Calculated properties

Calculations on RbSrBr3 (Pnma) with PBE yield a volume of 38.5 Å³ per atom.
Calculations on SbPSe₃ (Cc) with r²SCAN+rVV10 yield a volume of 27.0 Å³ per atom.
Calculations on Cu₃SbTe₄ (P4̄3m) with PET-OMAD-S (machine-learned potential) yield a volume of 24.1 Å³ per atom.
Calculations on Re₄As₆S₃ (R3m) (under uniaxial strain of +2% in the [112̄0] direction) with MACE-MPA-0 (machine-learned potential) yield a volume of 19.6 Å³ per atom.
When Ba (Im-3m) is measured, the volume is 63.44 Å³/atom (300 K, diffraction). With PBEsol, we obtain for Ba (Im3̄m) a volume of 57.9 Å³ per atom.
With r2SCAN, we obtain for SiBPO₆ (P2₁2₁2₁) a volume of 11.6 Å³ per atom.
Calculations on GeH2Cl2 (Cmc21) with rev-vdW-DF2 yield a volume of 21.7 Å³ per atom.
With r2SCAN, we obtain for HfZr2CN2 (P3m1) a volume of 12.2 Å³ per atom.
Calculations on Hf₂Zr (P6/mmm) with r2SCAN yield a volume of 22.6 Å³ per atom.
When unstrained YZn (Pm-3m) is measured, the volume is 22.56 Å³/atom (diffraction). With r2SCAN, we obtain for B2 YZn (under uniaxial strain of -3% in the [001] direction) a volume of 22.4 Å³ per atom.
Calculations on Li₃Pb₂ (P4/mmm) with r2SCAN yield a volume of 21.6 Å³ per atom.
In the lab, RbTiI3 (P63cm) shows a volume of 38.58 Å³/atom (diffraction). Calculations on RbTiI₃ (Pnma) with r²SCAN+rVV10 yield a volume of 37.9 Å³ per atom.
Measurements on K (Im-3m) at ambient pressure find a volume of 75.62 Å³/atom (diffraction). With r2SCAN, we obtain for K (Im-3m) (at 2 GPa) a volume of 55.5 Å³ per atom.
Calculations on BaCaCdP₂ (Cmc2₁) with HSE06 yield a volume of 26.6 Å³ per atom.
With r2SCAN, we obtain for Rb₂AuCl (P4/mmm) a volume of 32.8 Å³ per atom.
Experimentally, AuZn (Pm-3m) has a volume of 15.58 Å³/atom (diffraction). Calculations on B2 AuZn with revTPSS yield a volume of 15.1 Å³ per atom.
In experiments on ZnSe (F-43m), the volume is 22.76 Å³/atom (diffraction). With PBE, we obtain for ZnSe a volume of 24.2 Å³ per atom.
When InAs (F-43m) is measured, the volume is 27.79 Å³/atom (diffraction). Calculations on InAs with r2SCAN yield a volume of 28.5 Å³ per atom.
As measured, PtAl2 (Fm-3m) has a volume of 17.20 Å³/atom (diffraction). With WC, we obtain for fluorite-type PtAl2 (Fm-3m) a volume of 17.1 Å³ per atom.
Calculations on Ta₄PdSi (P4/mcc) (spin-paired calculation) with r2SCAN yield a volume of 16.6 Å³ per atom.
In experiments on LuTe (Fm-3m), the volume is 26.48 Å³/atom (diffraction). With r2SCAN, we obtain for rock-salt LuTe (Fm3̄m) a volume of 27.3 Å³ per atom.
Calculations on TiNb₂CN₂ (I4/mmm) with PBEsol yield a volume of 10.4 Å³ per atom.
With PBE, we obtain for LaYGa₂O₆ (R32) (at a pressure of 15 GPa) a volume of 10.9 Å³ per atom.
In experiments on Mo (Im-3m), the volume is 15.59 Å³/atom (diffraction). Calculations on Mo with r2SCAN yield a volume of 15.7 Å³ per atom.
Calculations on Ti₃Ge (Cmcm) (spin-paired calculation) with r2SCAN yield a volume of 16.7 Å³ per atom.
When Ba2SnS3F2 (Pnma) is measured, the volume is 23.65 Å³/atom (diffraction). With r2SCAN, we obtain for Ba₂SnS₃F₂ (Pnma) a volume of 24.0 Å³ per atom.
With r2SCAN, we obtain for Ti₂ZnAl₃ (Cmmm) a volume of 15.5 Å³ per atom.
In the lab, NiB (Cmcm) at ambient pressure shows a volume of 8.02 Å³/atom (diffraction). Calculations on NiB (Cmcm) (at 9 GPa) with LDA yield a volume of 7.4 Å³ per atom.
Experimentally, PtSn (P63/mmc) has a volume of 19.78 Å³/atom (diffraction). With PET-OMat-S (machine-learned potential), we obtain for NiAs-type PtSn (P63/mmc) a volume of 20.8 Å³ per atom.
Calculations on VReBr6 (P-31m) with r²SCAN+U+rVV10 yield a volume of 28.2 Å³ per atom.
Calculations on NaBiTi₂O₆ (Pm) with PBEsol yield a volume of 11.5 Å³ per atom.
In the lab, unstrained BAs (F-43m) shows a volume of 13.63 Å³/atom (diffraction). Calculations on cubic BAs (+2% biaxial strain parallel to (001)) with GFN1-xTB (tight binding) yield a volume of 13.4 Å³ per atom.